Simulation summary

Measurements on unstrained FeS (P4/nmm) find a volume of 17.03 Å³/atom (298 K, diffraction). Calculations on iron(II) sulfide [P4/nmm, No. 129] (+1% uniaxial deformation along [100]) with LDA yield a mean atomic volume of 15 A^3/atom.
With r2SCAN, we obtain for LaPdP [I4_1md, No. 109] a mean atomic volume of 21 A^3/atom.